DFT results

chalcopyrite copper thiogallate by PET-OMAD, Reuss's bound at 300 K, on a structure that the potential relaxed and DFT didn't -> bulk elastic modulus 78 GPa [measured: bulk modulus 96 GPa (chalcopyrite)]
LaMg3Ir2 (C2/m) by r2SCAN -> bulk elastic modulus 78 GPa
Ca2PbHfSi2O10 (P-1) by r2SCAN -> bulk elastic modulus 118 GPa
BrCoO (Pmmn) by rVV10 -> bulk elastic modulus 57 GPa
ZnCoO2 (Pmmm) by rigid-ion Morse (force field) (remark: doubtful) -> bulk elastic modulus 173 GPa
LaNiPRhSn (P4/nmm) by r2SCAN -> bulk elastic modulus 132 GPa
AgAl$_4$InSe$_8$ (P-42m) by PBEsol -> bulk elastic modulus 37 GPa
Au$_2$RhTa (Pmma) by r2SCAN -> bulk elastic modulus 182 GPa
cesium trichlorotitanate(III) (C2/m) by r2SCAN+U+rVV10 -> bulk elastic modulus 20 GPa
germanium by revTPSS -> bulk elastic modulus 68 GPa [measured: bulk modulus 77.2 GPa]
CaGa$_6$Ni (P4/mmm) by MACE-MPA-0 (machine-learned potential) -> bulk elastic modulus 59 GPa
Cu$_2$Ru (Immm) by MACE-MPA-0 (machine-learned potential) -> bulk elastic modulus 193 GPa
Ba$_2$Cu$_2$NbNdO$_8$ (P4/mmm) by r2SCAN -> bulk elastic modulus 139 GPa
O$_8$S$_2$SrZn (P-3) by PBEsol -> bulk elastic modulus 43 GPa
Y6Te2S (C2/m) by r2SCAN+rVV10 -> bulk elastic modulus 64 GPa
AsAu$_2$P$_2$ (C2/m) by r2SCAN -> bulk elastic modulus 89 GPa
F$_8$H$_2$Mo (P1) by r2SCAN+rVV10 -> bulk elastic modulus 12 GPa
lanthanum carbonate fluoride (P-62m) by r2SCAN -> bulk elastic modulus 113 GPa [measured: La(CO3)F (bastnäsite, P-62c): bulk modulus 105 GPa (Birch-Murnaghan compression fit)]
La3CuSnSe7 (P63) by r2SCAN+rVV10 -> bulk elastic modulus 55 GPa
B11 TiAg (P4/nmm) by r2SCAN -> bulk elastic modulus 115 GPa
La$_3$Rh$_2$ (R-3c) by r2SCAN -> bulk elastic modulus 50 GPa
CoCuPt (Imm2) by PET-OMat-S (machine-learned potential) -> bulk elastic modulus 186 GPa
B1 rubidium bromide by revPBE+D3 -> bulk elastic modulus 12 GPa [measured: bulk modulus 16 GPa (4.2 K)]
BaAuIn5 (P4/mmm) by MACE-MPA-0 (machine-learned potential) -> bulk elastic modulus 38 GPa